Calculated properties

Compound	Space group	expt.	Theory	Result
BaCd2Sb2	Fmmm	-	DFT-HSE06	density of states within about 0.4 eV of the Fermi energy 0.042 states/eV per atom; frequency of the highest optical mode at Γ in the computed cell 146.6 cm⁻¹
rhombohedral LaGaO3	R-3c	LaGaO3 (Pnma): bulk modulus 172 GPa (isothermal equation of state from diffraction to 2.2 GPa)	DFT-r2SCAN	slope of E_g versus pressure 61.4 meV/GPa; theoretical band-gap deformation potential dE_g/d ln V -11.5 eV; theoretical logarithmic volume derivative of the minimum direct bandgap -12.1 eV; bulk modulus B 187 GPa